First-principles data

According to HSE06, MgCd2ZnTe4 (Pmm2) has a computed band gap of 2.01 eV.
According to HSE06, Pt4PdNi7 (P-1) has a computed band gap of 0.00 eV.
At the LDA level, Ca2TeCl2 (P-3m1) shows a computed band gap of 2.73 eV.
At the GW (G₀W₀@r2SCAN) level, Sc2Sr3TeO9 (P-3m1) shows a computed band gap of 5.83 eV.
At the r2SCAN+U level, Na7Fe3O8 (P-1) shows a computed band gap of 2.72 eV.
According to HSE06, GaTlK2F6 (R-3) has a computed band gap of 5.89 eV.
According to HSE06, a disordered solid solution of LaLu0.625Sc0.375O3 (Pnma) has a computed band gap of 6.00 eV.
According to HSE06, Sr4Au2O (I4/mmm) has a computed band gap of 0.00 eV.
According to HSE06, Cd3MgTe3Se (R3m) has a computed band gap of 1.82 eV.
As measured, Ga0.25Al0.75N (alloy, wurtzite, P63mc) has a band gap of 5.25 eV (film, 300 K, deep-UV photoluminescence). According to MN15, ordered Ga0.25Al0.75N (R-3m) (-3% biaxial strain parallel to (0001), zero out-of-plane strain) has a computed band gap of 7.10 eV.
According to HSE03, Ir2Ta3Zr3 (R32) has a computed band gap of 0.00 eV.
At the HSE06 level, AgYOS (R-3m) (keeping the YAgOSe lattice) shows a computed band gap of 1.83 eV.
At the r2SCAN+rVV10 level, Zn5CN2 (I-4m2) shows a computed band gap of 0.00 eV.
According to r²SCAN, GaCu2LaSi (P4/nmm) has a computed band gap of 0.00 eV.
According to HSE06, InCu2YBa2O7 (P4/mmm) has a computed band gap of 2.67 eV.
According to r²SCAN, InAu3Pt4 (P4/mmm) has a computed band gap of 0.00 eV.
According to HSE06, C2H8MnN10 (P21) has a computed band gap of 4.22 eV.
According to AM05, Pd5ScGe2 (Immm) has a computed band gap of 0.00 eV.
At the r²SCAN level, GaSi (P-1) shows a computed band gap of 0.00 eV.
At the r²SCAN level, WMnMg2O6 (P21/c) (spin polarization neglected) (remark: doubtful) shows a computed band gap of 0.00 eV.
At the r2SCAN+rVV10 level, GdSI (Pmmn) shows a computed band gap of 2.71 eV.
At the OFR2 level, W4VTa3 (Cmmm) shows a computed band gap of 0.00 eV.
According to r²SCAN, CsSi2P3 (C2/c) has a computed band gap of 1.09 eV.
At the HSE06 level, In2Ir (Fddd) (ε_[100] = -2.25%, uniaxial) shows a computed band gap of 0.00 eV.